{"formula": "Cu2ZnSnS4 (I-4, Z = 2)", "source": "experimental", "conventional cell volume [Å³]": 323.8}
{"formula": "AlN (P63mc, 4 atoms per cell, 300 K)", "source": "experimental", "conventional cell volume [Å³]": 41.78}
{"formula": "Cu2MnSb (L2_1 (Heusler), Fm-3m, 16 atoms per cell)", "source": "experimental", "conventional cell volume [Å³]": 226.6}
{"formula": "CdCl2 (hexagonal, R-3m, hexagonal axes, 9 atoms per cell)", "source": "experimental", "conventional cell volume [Å³]": 224.6}